We ran TASK on monoclinic Mg4MnCd3S4Te4 in Cm, no. 8 and found that its magnetic moment is 0.31 μB/atom. We ran r²SCAN on 2H-molybdenum disulfide and found that its Fröhlich binding energy for holes is 0.4 meV and its binding energy E_b of the Frohlich electron polaron is 0.5 meV. When TlAgMnBr4 in P21/m is calculated with r2SCAN+U+rVV10, the formation energy relative to the convex hull is 71 meV/atom, the ρ_calc is 5.51 g/cm^3 and the energy of formation including the spin-orbit interaction is -0.852 eV/atom. When monoclinic C13H11N3O3 in Pc, no. 7 is calculated with HSE, the computed min. direct gap is 2.13 eV and the computed E_g^SOC is 2.08 eV. We ran GGA-PBEsol on monoclinic ZrTiGaC in Pm, no. 6 (m/n superlattice, m = 2, n = 2) and found that its N(E) within ~0.4 eV of E_F is 0.470 states/eV per atom. We ran r²SCAN on monoclinic CaB2S3O13 in P2_1/m, no. 11 and found that its conduction-band effective mass is 0.64 m_e. When spinel ZnFe2O4 in Fd-3m is calculated with revPBE, the G (polycrystalline average) is 57.5 GPa, the isotropic Young's modulus is 152 GPa, the orientation-averaged Poisson's ratio is 0.326, the elastic stiffness coefficient c11 is 198 GPa, the elastic stiffness coefficient c12 is 120 GPa and the elastic stiffness coefficient c13 is 120 GPa. In experiments on ZnFe2O4 (Fd-3m), the shear modulus is 62.5 GPa (single crystal, Hill average of ultrasonic elastic constants of Watanabe et al.), the C11 is 250.5 GPa (ultrasonic phase comparison) and the C12 is 140.8 GPa (single crystal, ultrasonic). When Ba2MgSb2 in Ibam is calculated with r2SCAN+rVV10, the Pugh's ratio B/G is 2.02, the longitudinal sound velocity is 3.46 km s⁻¹, the transverse wave speed c_T is 1.89 km s⁻¹, the average speed of sound is 2.11 km s⁻¹, the θ_D is 188 K and the minimum phonon thermal conductivity is 0.36 W/mK. When SnHgSe2 in R3m is calculated with DFT-LDA (remark: without LO-TO splitting), the top zone-centre optical mode is 195 cm⁻¹. We ran r2SCAN+rVV10 on trigonal SiO2(10-10) on a rhombohedral MgB9N(0001) substrate and found that its d_min (film–substrate) is 1.43 Å. When Sc2Ta3TiFe6 in I4mm is calculated with r²SCAN, the enthalpy of formation is -0.06 eV/atom. When ruthenium-99 Mössbauer spectra of tetragonal Hf5MoRu4 in P4/mmm, no. 123 is calculated with r²SCAN, the mean isomer shift δ with respect to metallic ruthenium is -0.10 mm/s. We ran GW (G0W0@r2SCAN) on β-Mn2V2O7 in C2/m and found that its computed band-gap energy is 1.93 eV. When it is measured, the band gap is 1.75 eV (beta, monoclinic thortveitite-like, powder, UV-vis diffuse reflectance). When Cu2ZnSnSe4 in I-42m is calculated with r²SCAN, the r.m.s. amplitude of thermal vibration of Cu along the c-axis at T = 298 K is 0.137 Å, the rms displacement of Cu perpendicular to c at 298 K is 0.130 Å, the r.m.s. amplitude of thermal vibration of Zn along the c-axis at T = 298 K is 0.116 Å, the rms displacement of Zn perpendicular to c at 298 K is 0.115 Å, the r.m.s. amplitude of thermal vibration of Sn along the c-axis at T = 298 K is 0.098 Å and the rms displacement of Sn perpendicular to c at 298 K is 0.098 Å. When lisitsynite (KSi2BO6) is calculated with r²SCAN, the B–O nearest-neighbor distance is 1.47 Å, the Si–O nearest-neighbor distance is 1.59 Å and the K–O nearest-neighbor distance is 2.68 Å. We ran r²SCAN on the (211) surface of CaNi4As2 in P42/mnm (no spin) and found that its γ_surf is 1.25 J m-2. When the (010) surface of monoclinic BaMn3(P2O7)2 in P2_1/c, no. 14 (outermost layer O (out of MnO3), subsurface PO, O, MnO2 (out of MnO3) and O, from the bulk band edges) is calculated with HSE, the surface IP is 8.29 eV. When tetragonal Au7InAl2 in I4/mmm, no. 139 is calculated with r²SCAN, the principal component of the electric field gradient at the indium site is -0.94 ×10²¹ V/m², the In quadrupolar asymmetry parameter η_Q is 0.00, the size of the In NMR quadrupolar coupling C_Q is 17.5 MHz, the maximum indium nuclear quadrupole resonance (NQR) frequency is 2.92 MHz, the principal component of the electric field gradient at the aluminum site is 0.88 ×10²¹ V/m² and the Al quadrupolar asymmetry parameter η_Q is 0.00. When tetragonal CsNa2Cd2Cl7 in I4/mmm, no. 139 is calculated with r2SCAN+rVV10, the in-plane (ab) hole effective mass is 1.3 m_e. When orthorhombic MgZn4S3Se2 in Imm2, no. 44 is calculated with r²SCAN, the mean atomic volume is 21.4 Å^3/atom. We ran r2SCAN+rVV10 on triclinic C16H14BrNO2S2 in P-1, no. 2 and found that its formation energy relative to the convex hull is 296 meV/atom, its cohesive energy E_c is 4.87 eV/atom and its ρ_calc is 1.64 g/cm^3. When In substituting for Hf in HfSn3S7Te in P3m1 (1 in 4) is calculated with rVV10, the substitutional energy is 4.01 eV. When the (110) surface of cubic barium hexaboride (BaB6) in Pm-3m, no. 221 (film 6.0 angstroms in thickness) is calculated with GGA-PBEsol, the average nearest-neighbor distance is 1.867 Å, the slab thickness between the outermost nuclei is 4.605 Å and the shortest interatomic distance d_min is 1.607 Å. We ran r2SCAN+rVV10 on monolayer HfS2 contacted by PdTe2 and found that its unrelaxed work of adhesion is 0.258 J m-2, its sheet-to-surface distance is 3.38 Å, its work function Φ of the contact is 4.79 eV and its vacuum level shift on adding the 2D layer is 0.380 eV. When trigonal Sc6N in P-31m, no. 162 is calculated with MS2 (remark: doubtful: it includes the strain energy of another functional's geometry), the enthalpy of formation is -0.51 eV/atom. We ran r²SCAN on amorphous Al2O3 with a Pt3Ru metal gate (remark: a learned potential made the glass) and found that its vacuum work function of the separated metal slab is 5.211 eV and its unrelaxed W_sep is 1.267 J m-2. We ran r²SCAN on the (211) surface of cubic ScTaCo6 in Fm-3m, no. 225 and found that its γ_surf is 2.17 J m-2. We ran r²SCAN on monoclinic Cu2HgGeS2Te2 in C2, no. 5 (+2% equibiaxial strain in (010), other strain components zero) and found that its softest optical mode frequency at q = 0 (negative if unstable) is 37.79 cm⁻¹. When monoclinic C7H9AuCl2N in C2/m, no. 12 is calculated with HSE, the computed min. direct gap is 2.41 eV, the computed E_g^SOC is 2.28 eV and the computed spin-orbit-corrected direct band-gap energy is 2.34 eV. We ran r2SCAN+rVV10 on hexagonal Co(10-10) on a tetragonal YB4(100) substrate and found that its interface separation energy is 3.44 J m-2, its d_min (film–substrate) is 2.06 Å and its V_CPD is 1.01 eV. When monoclinic CaY2Te2Se2 in P2/m, no. 10 is calculated with r2SCAN+rVV10, the root-mean-square displacement of calcium atoms along a at 298 K is 0.113 Å, the b-axis RMS displacement of Ca at 298 K is 0.104 Å, the r.m.s. amplitude of thermal vibration of Ca along the c-axis at T = 298 K is 0.095 Å, the root-mean-square displacement of yttrium atoms along a at 298 K is 0.090 Å, the b-axis RMS displacement of Y at 298 K is 0.089 Å and the r.m.s. amplitude of thermal vibration of Y along the c-axis at T = 298 K is 0.105 Å. We ran r2SCAN+rVV10 on monoclinic copper(II) bromide (CuBr2) in C2/m, no. 12 and found that its average phonon frequency is 124 cm⁻¹, its first-moment Debye temperature is 238 K, its maximum phonon gap is 45 cm⁻¹, its vibrational zero-point energy is 23.1 meV/atom and its specific heat at constant volume at 298 K is 0.322 kJ/(kg K).